Simulation summary

Zr6CuSn (Pm-3) by PBEsol+DMFT -> linear specific heat coefficient γ 6.192 mJ/(mol K²)
Ti₄Zn (I4/mmm) by PBEsol+DMFT -> linear specific heat coefficient γ 17.765 mJ/(mol K²)
Nb2V4N3 (C2) by PBEsol+DMFT -> linear specific heat coefficient γ 14.040 mJ/(mol K²)
Fe₆Ge₆Mg (P6/mmm) by PBEsol+DMFT -> linear specific heat coefficient γ 191.8 mJ/(mol K²)
GaNiZn (Imma) by PBEsol+DMFT -> linear specific heat coefficient γ 2.250 mJ/(mol K²)
AuRh₂Zr₂(100) slab (P4/mbm), 3.7 Å thick by PBEsol+DMFT -> linear specific heat coefficient γ 19.615 mJ/(mol K²)
Al₅Co₂Cu₂Ru (Amm2) by PBEsol+DMFT -> linear specific heat coefficient γ 20.95 mJ/(mol K²)
MoRh₃Zn₂(110) slab (P4/mmm), 4.0 Å thick by PBEsol+DMFT -> linear specific heat coefficient γ 15.006 mJ/(mol K²)
VNi2Ga (P4/mmm) by PBEsol+DMFT -> linear specific heat coefficient γ 12.156 mJ/(mol K²)
CuRhSe₄(100) slab (P2/m), 9.6 Å thick by PBEsol+DMFT -> linear specific heat coefficient γ 6.888 mJ/(mol K²)
AgLa₄Ni₈PdSb₆ (I4̄2m) by PBEsol+DMFT -> linear specific heat coefficient γ 32.82 mJ/(mol K²)
Mg2Ru2Sn, (100) film, about 10 Å thick (on the ordered crystal's own axes), with Cd for the outermost Mg by PBEsol+DMFT -> linear specific heat coefficient γ 20.565 mJ/(mol K²)
Hf₂RhV₃ (R3̄m) by PBEsol+DMFT -> linear specific heat coefficient γ 9.912 mJ/(mol K²)
As₂CaNi₂ (I4/mmm) by PBEsol+DMFT -> linear specific heat coefficient γ 6.535 mJ/(mol K²) [measured: Sommerfeld coefficient 9.3 mJ/(mol K²) (from 2 to 10 K, from the heat capacity, on a single crystal)]
Ag₂Ca₄IrN₂Rh (I4/mmm) by PBEsol+DMFT -> linear specific heat coefficient γ 8.82 mJ/(mol K²)
CoInIrSc (F4̄3m) by PBEsol+DMFT -> linear specific heat coefficient γ 4.232 mJ/(mol K²)